Computed values

formula  space group  system  method  volume [A^3/atom]  measured
Pt₂Si  I4/mmm, tetragonal  6 GPa  PBEsol  14.9  Pt2Si (I4/mmm) at ambient pressure: volume = 15.49 Å³/atom (diffraction)
rutile O₂Sn  P4₂/mnm, tetragonal  (001) biaxial strain, ε = +1.5%  TPSS  12.6  unstrained O2Sn (P42/mnm): volume = 11.97 Å³/atom (diffraction)
L12 LuPd₃  -  -  PBEsol  16.2  volume = 16.35 Å³/atom (diffraction)
BePtZr  Pnma, orthorhombic  -  r²SCAN  15.1  -
SrHgPb  P63mc  -  PBE  31.6  -
Cr₃CuFe₂S₈  R3m, rhombohedral  -  r²SCAN  17.4  -
NaCl-type SSc  -  5 GPa  PBEsol  16.3  SSc (Fm-3m) at ambient pressure: volume = 17.23 Å³/atom (diffraction)
UO2(SeO3)  P21/m  -  HSE06+D3  14.8  volume = 15.22 Å³/atom (diffraction)
In₄Pd₃Pt  Im3̄m, cubic  -  r²SCAN  17.5  -
rock-salt TaC  Fm-3m  at 4 GPa  LDA  10.6  TaC (Fm-3m) at ambient pressure: volume = 11.04 Å³/atom (diffraction)
Ge₂HfO₈Si  Cmm2, orthorhombic  -  PBEsol  9.8  -
V  Im3̄m, cubic  -  PBEsol  12.9  volume = 13.86 Å³/atom (diffraction)